Computed values

HgTe in F-43m
functional: r2SCAN+rVV10
shear modulus: 13 GPa
Young's modulus: 36 GPa
lab value: shear modulus 14.7 GPa, Young's modulus 39.4 GPa (290 K, Hill average from single-crystal stiffnesses)

Sr₂Rh₄SnBi₃ in P4̄m2, tetragonal
functional: r2SCAN
shear modulus: 22.9 GPa
Young's modulus: 63.2 GPa
Poisson ratio: 0.38
density: 9.40 g/cm³
hydrostatic bulk modulus: 88.2 GPa
universal anisotropy index: 0.30

Sr₂AgZn₂ in C2/m, monoclinic
functional: r2SCAN
shear modulus: 13.6 GPa
Young's modulus: 35.6 GPa
Poisson ratio: 0.31
density: 4.90 g/cm³
hydrostatic bulk modulus: 29.6 GPa
universal anisotropy index: 0.33

Y₁₁PdW₁₂O₄₈ in Pm, monoclinic
functional: r2SCAN+U
shear modulus: 76 GPa
Young's modulus: 201 GPa

ZrNi₄In in F4̄3m, cubic
functional: r2SCAN
shear modulus: 74.1 GPa
Young's modulus: 195 GPa
Poisson ratio: 0.32
density: 9.06 g/cm³
hydrostatic bulk modulus: 180 GPa
universal anisotropy index: 0.29

Cu₃Ti₂Nb₂O₁₂ in C2/m, monoclinic
functional: r2SCAN
shear modulus: 111 GPa
Young's modulus: 286 GPa
Poisson ratio: 0.29
density: 5.36 g/cm³
hydrostatic bulk modulus: 229 GPa
universal anisotropy index: 0.41

Ca₃PtAg₂ in Cmmm, orthorhombic
functional: r2SCAN
shear modulus: 21.4 GPa
Young's modulus: 56.0 GPa
Poisson ratio: 0.31
density: 6.26 g/cm³
hydrostatic bulk modulus: 49.1 GPa
universal anisotropy index: 0.21

NaMnNbO3 in P3m1
functional: r2SCAN+U
shear modulus: 59 GPa
Young's modulus: 156 GPa

V₂Si₄O₁₁ in P1̄, triclinic
functional: r2SCAN+U
shear modulus: 53.5 GPa
Young's modulus: 135 GPa
Poisson ratio: 0.26
density: 3.30 g/cm³
hydrostatic bulk modulus: 86.6 GPa
universal anisotropy index: 1.1

MgCoSb in P4/nmm, tetragonal
functional: r2SCAN
shear modulus: 44.0 GPa
Young's modulus: 111 GPa
Poisson ratio: 0.27
density: 6.24 g/cm³
hydrostatic bulk modulus: 79.5 GPa
universal anisotropy index: 0.44

Zr₃Ta₂N₄ in P6₃/mmc, hexagonal
functional: PBEsol
shear modulus: 142.6 GPa
Young's modulus: 365 GPa

TaCu₅ in P4/mmm, tetragonal
functional: r2SCAN
shear modulus: 48.1 GPa
Young's modulus: 132 GPa
Poisson ratio: 0.37
density: 10.9 g/cm³
hydrostatic bulk modulus: 169 GPa
universal anisotropy index: 5.1

Na₃VO₄·3H₂O in R3, rhombohedral
functional: r2SCAN
shear modulus: 26.2 GPa
Young's modulus: 66.2 GPa
Poisson ratio: 0.27
density: 2.49 g/cm³
hydrostatic bulk modulus: 46.6 GPa
universal anisotropy index: 0.46

ordered Sr₀.₂Ca₀.₈O in R3̄m, rhombohedral
functional: r2SCAN
shear modulus: 76 GPa
Young's modulus: 185 GPa

BaSc₂Bi₂S in P4/mmm, tetragonal
functional: r2SCAN+rVV10
shear modulus: 27.9 GPa
Young's modulus: 70.7 GPa
Poisson ratio: 0.27
density: 6.50 g/cm³
hydrostatic bulk modulus: 46.4 GPa
universal anisotropy index: 1.6

double perovskite Ba₂InTaO₆
functional: r2SCAN
shear modulus: 89 GPa
Young's modulus: 226 GPa